When tetragonal BaPdZn2Si [I4mm, no. 107] is calculated with r²SCAN (remark: without LO-TO splitting), the highest Γ-point phonon frequency is 268 cm-1.

We ran r2SCAN+rVV10 on tetragonal Ba2Eu2BiAsO [I4mm, no. 107] and found that its electronic DOS at the Fermi energy is 0.11 per eV per atom.

We ran r2SCAN+rVV10 on hexagonal La6PdTe2 [P-62m, no. 189] and found that its total spin magnetic moment with spin-orbit coupling is 0.25 μB per formula unit.

We ran r²SCAN on Sc2NiPd [Fm-3m] and found that its L* (CIELAB colour) is 70, its redness (a*) is 6, its CIE b* is 12 and its CIELAB chroma C* is 13.

We ran r2SCAN shifted to the HSE06 gap on cubic LiIn3F6 [Fm-3m, no. 225] and found that its direct optical absorption onset E_onset at 10 μm⁻¹ is 3.97 eV, its direct optical absorption coefficient α at λ = 589 nm is 0.00 per μm and its ideal PCE at 0.5 μm absorber thickness (direct transitions only) is 0.1 %.

When In4AlP4As [Imm2] (+3% biaxial strain in the (010) plane, other dimensions held) is calculated with PET-OMAD-S (machine-learned potential), the lowest zone-center optical phonon frequency (negative if imaginary) is 49.94 cm-1.

We ran r²SCAN on tetragonal LiMn4N4 [I4/m, no. 87] and found that its average volume per atom is 10.4 Å³ per atom.

When orthorhombic Ag2TiSe3 [Imm2, no. 44] is calculated with MACE-MPA-0 (machine-learned potential) (remark: without LO-TO splitting), the highest Γ-point phonon frequency is 294 cm-1.

We ran HSE on Cu3PS4 [P-43m] and found that its calculated band-gap energy is 0.80 eV.

We ran r2SCAN+rVV10 with HSE06 band edges on N(S) in monoclinic BiIn2GaS6 [P2_1/m, no. 11] (on the 2e position, fractional coordinates 0.46, 0.25, 0.73) (remark: further charges may be stable) and found that its transition level ε(+3/-1) measured from the VBM is 0.50 eV and its transition level ε(+3/-1) measured down from the CBM is 2.22 eV.

We ran r²SCAN on stannite Cu2HgSnSe4 [I-42m, no. 121] and found that its ratio of absorption cross-section to particle volume for a small sphere suspended in water at wavelengths of 400 to 700 nm is 11 μm²/μm³ and its ratio of absorption cross-section to particle volume for a small sphere suspended in water at wavelengths of 700 to 1350 nm is 5.0 μm²/μm³.

When monoclinic Ba6Sb2AsN [P2_1/c, no. 14] is calculated with r2SCAN+rVV10, the single-crystal elastic constant C44 is 17.7 GPa, the single-crystal elastic constant C55 is 15.2 GPa, the single-crystal elastic constant C66 is 15.7 GPa, the single-crystal elastic constant C15 is 1.3 GPa, the single-crystal elastic constant C25 is 2.2 GPa and the single-crystal elastic constant C35 is -4.1 GPa.

When Ba2Sc2Se5 [P-1] is calculated with r²SCAN, the volumetric mass density is 4.82 g/cm³, the decomposition energy ΔE_d (compound minus competing phases) is 30 meV atom⁻¹ and the cohesive energy (E_coh) is 4.91 eV per atom.

We ran r²SCAN on Pd5AlGe [P4/mmm] and found that its Pd 4d PDOS at E_F (states/eV/Pd atom) is 0.16, its Al 3p PDOS at E_F (states/eV/Al atom) is 0.18, its Ge 4s PDOS at E_F (states/eV/Ge atom) is 0.039 and its Ge 4p PDOS at E_F (states/eV/Ge atom) is 0.37.

When CoAu2F8 [C2/m] is calculated with r2SCAN+U+rVV10, the Co 3d PDOS at E_F (states/eV/Co atom) is 0.035, the Au 5d PDOS at E_F (states/eV/Au atom) is 0.44 and the F 2p PDOS at E_F (states/eV/F atom) is 0.062.

We ran r2SCAN+U on rhombohedral La7Mo7O30 [R-3, no. 148] and found that its √⟨u²⟩ per Cartesian component for La at 298 K is 0.080 Å, its √⟨u²⟩ per Cartesian component for Mo at 298 K is 0.064 Å and its √⟨u²⟩ per Cartesian component for O at 298 K is 0.091 Å.

Experimentally, ThS (Fm-3m) has a volume of 22.80 Å³/atom (diffraction). We ran revTPSS on rock-salt ThS and found that its average volume per atom is 23.1 Å³ per atom.

As measured, C6H9N3S (P-1) has a volume of 9.90 Å³/atom (140 K, diffraction). We ran r2SCAN+rVV10 on triclinic C6H9N3S [P-1, no. 2] and found that its average volume per atom is 9.3 Å³ per atom.

We ran r²SCAN on orthorhombic EuZrS3 [Pnma, no. 62] and found that its bulk modulus B_0 is 59 GPa.

When monoclinic Ba2PtAu6Bi [C2/m, no. 12] is calculated with r²SCAN, the ratio of absorption cross-section to particle volume for a small sphere suspended in water at wavelengths of 400 to 700 nm is 22 μm²/μm³ and the ratio of absorption cross-section to particle volume for a small sphere suspended in water at wavelengths of 700 to 1350 nm is 5.2 μm²/μm³.

When Na2PbTcF8 [P2/m] is calculated with HSE, the calculated band-gap energy is 3.83 eV.

We ran r²SCAN on orthorhombic Sc7Ir2Se2 [Imm2, no. 44] and found that its ε_2 at 3 eV excluding the intraband (Drude) term is 10 and its ε_2 at 5 eV excluding the intraband (Drude) term is 8.0.

We ran GGA-PBEsol on rhombohedral CaAlBSnO6 [R3, no. 146] and found that its enthalpy of formation is -2.42 eV per atom.

When amorphous La–Ta–Al–O (15.7 at.% La, 11 at.% Ta, 8.9 at.% Al and 64.4 at.% O) is calculated with r2SCAN+rVV10 (remark: a learned potential made the glass), the electronic dielectric constant ε_el is 3.90 and the static permittivity ε_s is 19.9.

We ran r2SCAN+rVV10 on monoclinic MnH2C6O4S [C2/c, no. 15] and found that its average frequency weighted by the Mn partial VDOS is 193 cm-1, its average frequency weighted by the H partial VDOS is 1606 cm-1, its average frequency weighted by the C partial VDOS is 885 cm-1, its average frequency weighted by the O partial VDOS is 506 cm-1 and its average frequency weighted by the S partial VDOS is 313 cm-1.

When Y2CrSbO7 [Imma] (at 300 K) is calculated with r2SCAN+U, the 50% thermal conductivity accumulation frequency is 74 cm-1 and the 90% thermal conductivity accumulation frequency is 229 cm-1.

We ran HSE06 with spin–orbit coupling on Al0.125Ga0.875As0.3125P0.6875/Al0.5Ga0.5P on GaP(001) and found that its conduction band step from Al0.125Ga0.875As0.3125P0.6875 to Al0.5Ga0.5P is -0.227 eV, its valence band step from Al0.5Ga0.5P to Al0.125Ga0.875As0.3125P0.6875 is 0.490 eV, its calculated band gap of Al0.125Ga0.875As0.3125P0.6875 is 1.950 eV and its calculated band gap of Al0.5Ga0.5P is 2.213 eV.

As measured, Sc5Si3 (P63/mcm) has a = 7.861, c = 5.812 Å (Mn5Si3 type). When hexagonal Sc5Si3 [P6_3/mcm, no. 193] is calculated with r²SCAN, the cell parameter a is 7.890 Å and the c lattice constant is 5.839 Å.

We ran r²SCAN on paraelectric Sn2P2S6 and found that its average Bader charge of Sn is 1.15 e, its average Bader charge of P is 1.32 e and its average Bader charge of S is -0.82 e.

We ran r2SCANh on rhombohedral CdGa18P18S [R3, no. 146] (spin-restricted) and found that its volumetric mass density is 4.19 g/cm³.

When tetragonal YHfCo2 [P4/mmm, no. 123] is calculated with r²SCAN, the ratio of absorption cross-section to particle volume for a small sphere suspended in water at wavelengths of 400 to 700 nm is 12 μm²/μm³ and the ratio of absorption cross-section to particle volume for a small sphere suspended in water at wavelengths of 700 to 1350 nm is 8.2 μm²/μm³.

We ran PET-OMAD-S (machine-learned potential) on tetragonal SrMg2AuGa [I4mm, no. 107] and found that its average volume per atom is 23.4 Å³ per atom.